Simulation summary

Ba2Au2BiAs (P-6m2, hexagonal) by r²SCAN+rVV10 => electronic density of states at the Fermi level N(E_F) 0.058 per eV per atom
monoclinic ZrO2 (P21/c, monoclinic), defect pair of chlorine on the oxygen site and the zirconium vacancy by PBE0 (remark: Cl_O–v_Zr can rearrange into a lower defect; the host may rearrange around v_Zr(-2); v_Zr can rearrange into a lower defect) => binding energy (> 0 is attractive) for Cl_O^{+} + V_Zr^{2-} -> (Cl_O-V_Zr)^{-} 3.18 eV
LaHfSbO6 (P312), at 300 K by r2SCAN => κ_L along a in a single 100 nm grain 4.5 W/(m K), intragranular κ_lat along the b axis (grain size 100 nm) 4.5 W/(m K), lattice thermal conductivity κ_L of an individual 100 nm crystallite along the c axis 3.4 W/(m K)
wolframite-type MgWO4 (P2/c, monoclinic), strontium on the magnesium site, doped with 12.5% strontium by HSE06 => computed largest E_g near the Fermi energy 4.961 eV, computed electronic gap between occupied and empty levels 4.961 eV; vs experiment: MgWO4 (P2/c): optical gap = 4.17 eV (at an unstated temperature, by ultraviolet–visible spectroscopy, on a sample made by solid-state reaction)